{"formula": "C7H12Cl2O (P-1, Z = 2, 180 K, diffraction)", "source": "measured", "unit-cell volume [Å³]": 467.3}
{"formula": "CaRh2 (C15, Fd-3m, 24 atoms per cell)", "source": "measured", "unit-cell volume [Å³]": 426.1}
{"formula": "U2Co3Si (MgZn2 type, P63/mmc, Z = 2)", "source": "measured", "unit-cell volume [Å³]": 173.5}
{"formula": "Co2MnGa (L21 full Heusler, Fm-3m, Z = 4, 300 K, powder XRD)", "source": "measured", "unit-cell volume [Å³]": 192.1}
{"formula": "PtTe2 (CdI2 type, P-3m1, 3 atoms per cell, single crystal)", "source": "measured", "unit-cell volume [Å³]": 73.16}
{"formula": "CuMnAs (orthorhombic Pnma, Pnma, 12 atoms per cell, X-ray diffraction)", "source": "measured", "unit-cell volume [Å³]": 186.4}
{"formula": "Na2Li5Sn4 (R-3m, hexagonal axes, 66 atoms per cell, diffraction)", "source": "measured", "unit-cell volume [Å³]": 1387}
{"formula": "Ti2SnC (211 MAX phase, P63/mmc, Z = 2)", "source": "measured", "unit-cell volume [Å³]": 118.5}
{"formula": "C12H16AuS8 (P1, 37 atoms per cell, 293 K, diffraction)", "source": "measured", "unit-cell volume [Å³]": 465.6}
{"formula": "CaH2C6SO4 (Pbcm, 56 atoms per cell, 293 K, diffraction)", "source": "measured", "unit-cell volume [Å³]": 667.4}
{"formula": "Lu3InN (Pm-3m, 5 atoms per cell, diffraction)", "source": "measured", "unit-cell volume [Å³]": 102}
{"formula": "PrAu2Si2 (ThCr2Si2-type tetragonal, I4/mmm, 10 atoms per cell, 300 K, powder X-ray diffraction)", "source": "measured", "unit-cell volume [Å³]": 189.5}